1. TiLi2F6 (space group P-31m, #162): r2SCAN meta-GGA volume per atom 10.0 A^3/atom; vs measured: TiLi2F6 (P42/mnm): volume 10.64 Å³/atom (diffraction)
2. Hf2CuPd (space group P21/m), 2 + 2 superlattice: HSE06 hybrid DFT volume per atom 17.7 A^3/atom